Computed values

At the r2SCAN shifted to the HSE06 gap level, cubic ZrBiBaNaO$_6$ (space group F$\bar{4}$3m) shows an energy at which direct absorption first reaches 10 per micrometre of 4.32 eV, an absorption coefficient at 589 nm from direct transitions of 0.00 per μm and a photovoltaic efficiency limit of a 0.5 μm film from direct optical transitions of 0.1 %.
At the DFT-PBEsol level, LaSO (space group Cmce) shows a mean atomic volume of 18.8 Å3/atom. As measured, it has a volume of 19.43 Å³/atom (diffraction).